First-principles data

* indium(II) selenide (InSe) in I4/mmm: r2SCAN meta-GGA (remark: has imaginary modes; may be too low, without LO-TO splitting) phonon cutoff frequency 227 cm^-1
* BiScF6 in R-3: r2SCAN meta-GGA phonon cutoff frequency 606 cm^-1, frequency of the highest longitudinal optical (LO) mode at the Γ point 591 cm^-1, DOS-weighted average phonon frequency ω_av 227 cm^-1, θ_D (from mean phonon frequency) 435 K, largest frequency gap in the phonon band structure 71 cm^-1, E_ZPE 42.2 meV atom⁻¹
* cadmium silicon diphosphide (CdSiP2) in I-42d: r2SCAN meta-GGA phonon cutoff frequency 503 cm^-1, frequency of the highest longitudinal optical (LO) mode at the Γ point 503 cm^-1, DOS-weighted average phonon frequency ω_av 264 cm^-1, θ_D (from mean phonon frequency) 507 K, largest frequency gap in the phonon band structure 55 cm^-1, E_ZPE 49.1 meV atom⁻¹ [measured: Debye temperature = 282 K (chalcopyrite)]
* ScNi2 in Fd-3m: r2SCAN meta-GGA phonon cutoff frequency 331 cm^-1, DOS-weighted average phonon frequency ω_av 191 cm^-1, θ_D (from mean phonon frequency) 367 K, largest frequency gap in the phonon band structure 0 cm^-1, E_ZPE 35.5 meV atom⁻¹, c_v at 298 K 0.427 J g⁻¹ K⁻¹
* Ho3Mn3Ga2Si in P-62m: r2SCAN meta-GGA phonon cutoff frequency 302 cm^-1, DOS-weighted average phonon frequency ω_av 148 cm^-1, θ_D (from mean phonon frequency) 284 K, largest frequency gap in the phonon band structure 54 cm^-1, E_ZPE 27.6 meV atom⁻¹, c_v at 298 K 0.259 J g⁻¹ K⁻¹
* MnTh6Cl15 in Im-3m: r2SCAN+rVV10 (remark: has imaginary modes; may be too low, without LO-TO splitting) phonon cutoff frequency 257 cm^-1
* Ba3Fe2ZrO9 in P-3m1: r2SCAN+U (remark: has imaginary modes; may be too low, without LO-TO splitting) phonon cutoff frequency 725 cm^-1
* Ba3Mn2O8 in R-3m: r2SCAN+U phonon cutoff frequency 894 cm^-1, frequency of the highest longitudinal optical (LO) mode at the Γ point 889 cm^-1, DOS-weighted average phonon frequency ω_av 317 cm^-1, θ_D (from mean phonon frequency) 608 K, largest frequency gap in the phonon band structure 350 cm^-1, E_ZPE 59.0 meV atom⁻¹
* Ca10(PO4)6Se in P-3: r2SCAN meta-GGA phonon cutoff frequency 1140 cm^-1, frequency of the highest longitudinal optical (LO) mode at the Γ point 1140 cm^-1, DOS-weighted average phonon frequency ω_av 436 cm^-1, θ_D (from mean phonon frequency) 837 K, largest frequency gap in the phonon band structure 333 cm^-1, E_ZPE 81.1 meV atom⁻¹
* KVOF3 in Pnma: r2SCAN+U phonon cutoff frequency 1064 cm^-1, frequency of the highest longitudinal optical (LO) mode at the Γ point 1064 cm^-1, DOS-weighted average phonon frequency ω_av 296 cm^-1, θ_D (from mean phonon frequency) 569 K, largest frequency gap in the phonon band structure 360 cm^-1, E_ZPE 55.1 meV atom⁻¹
* C7H9N in Fdd2: r2SCAN+rVV10 (remark: has imaginary modes) phonon cutoff frequency 3166 cm^-1
* Li2PaWO6 in P-1: r2SCAN meta-GGA (remark: may be too low, without LO-TO splitting) phonon cutoff frequency 760 cm^-1
* α-cobalt(II) metavanadate: r2SCAN+U phonon cutoff frequency 971 cm^-1, frequency of the highest longitudinal optical (LO) mode at the Γ point 967 cm^-1, DOS-weighted average phonon frequency ω_av 402 cm^-1, θ_D (from mean phonon frequency) 772 K, largest frequency gap in the phonon band structure 0 cm^-1, E_ZPE 74.8 meV atom⁻¹
* BaAg2O2 in I41/amd: r2SCAN meta-GGA phonon cutoff frequency 570 cm^-1, frequency of the highest longitudinal optical (LO) mode at the Γ point 570 cm^-1, DOS-weighted average phonon frequency ω_av 194 cm^-1, θ_D (from mean phonon frequency) 373 K, largest frequency gap in the phonon band structure 139 cm^-1, E_ZPE 36.2 meV atom⁻¹
* T′-praseodymium cuprate: r2SCAN meta-GGA phonon cutoff frequency 588 cm^-1, frequency of the highest longitudinal optical (LO) mode at the Γ point 553 cm^-1, DOS-weighted average phonon frequency ω_av 285 cm^-1, θ_D (from mean phonon frequency) 547 K, largest frequency gap in the phonon band structure 0 cm^-1, E_ZPE 53.0 meV atom⁻¹ [measured: Debye temperature = 361 K (single crystal, calorimetric, small-mass calorimetry)]
* rocksalt lanthanum monoarsenide: r2SCAN+rVV10 (remark: may be too low, without LO-TO splitting) phonon cutoff frequency 203 cm^-1
* ordered Mg0.5Cd0.5S in I-42d: r2SCAN meta-GGA phonon cutoff frequency 395 cm^-1, frequency of the highest longitudinal optical (LO) mode at the Γ point 395 cm^-1, DOS-weighted average phonon frequency ω_av 211 cm^-1, θ_D (from mean phonon frequency) 406 K, largest frequency gap in the phonon band structure 27 cm^-1, E_ZPE 39.3 meV atom⁻¹
* KBe2B3O7 in C2/c: r2SCAN meta-GGA phonon cutoff frequency 1548 cm^-1, frequency of the highest longitudinal optical (LO) mode at the Γ point 1528 cm^-1, DOS-weighted average phonon frequency ω_av 624 cm^-1, θ_D (from mean phonon frequency) 1196 K, largest frequency gap in the phonon band structure 87 cm^-1, E_ZPE 116.0 meV atom⁻¹
* CdI2-type silicon(IV) sulfide in P-3m1: r2SCAN+rVV10 phonon cutoff frequency 593 cm^-1, frequency of the highest longitudinal optical (LO) mode at the Γ point 592 cm^-1, DOS-weighted average phonon frequency ω_av 304 cm^-1, θ_D (from mean phonon frequency) 583 K, largest frequency gap in the phonon band structure 0 cm^-1, E_ZPE 56.5 meV atom⁻¹
* Ba4O3F2 in C2/m: r2SCAN meta-GGA phonon cutoff frequency 411 cm^-1, frequency of the highest longitudinal optical (LO) mode at the Γ point 411 cm^-1, DOS-weighted average phonon frequency ω_av 172 cm^-1, θ_D (from mean phonon frequency) 330 K, largest frequency gap in the phonon band structure 0 cm^-1, E_ZPE 32.0 meV atom⁻¹
* Sr2CaMoO6 in P21/c: r2SCAN meta-GGA phonon cutoff frequency 786 cm^-1, DOS-weighted average phonon frequency ω_av 313 cm^-1, θ_D (from mean phonon frequency) 601 K, largest frequency gap in the phonon band structure 66 cm^-1, E_ZPE 58.2 meV atom⁻¹, c_v at 298 K 0.493 J g⁻¹ K⁻¹
* D022 VNi3: r2SCAN meta-GGA phonon cutoff frequency 298 cm^-1, DOS-weighted average phonon frequency ω_av 213 cm^-1, θ_D (from mean phonon frequency) 408 K, largest frequency gap in the phonon band structure 0 cm^-1, E_ZPE 39.5 meV atom⁻¹, c_v at 298 K 0.401 J g⁻¹ K⁻¹
* Cu4CoGe2S7 in C2: r2SCAN meta-GGA phonon cutoff frequency 398 cm^-1, frequency of the highest longitudinal optical (LO) mode at the Γ point 393 cm^-1, DOS-weighted average phonon frequency ω_av 214 cm^-1, θ_D (from mean phonon frequency) 410 K, largest frequency gap in the phonon band structure 61 cm^-1, E_ZPE 39.8 meV atom⁻¹
* Rb2O2H2SeCl4 in Cmc21: r2SCAN meta-GGA phonon cutoff frequency 3804 cm^-1, DOS-weighted average phonon frequency ω_av 435 cm^-1, θ_D (from mean phonon frequency) 834 K, largest frequency gap in the phonon band structure 2060 cm^-1, E_ZPE 80.9 meV atom⁻¹, c_v at 298 K 0.539 J g⁻¹ K⁻¹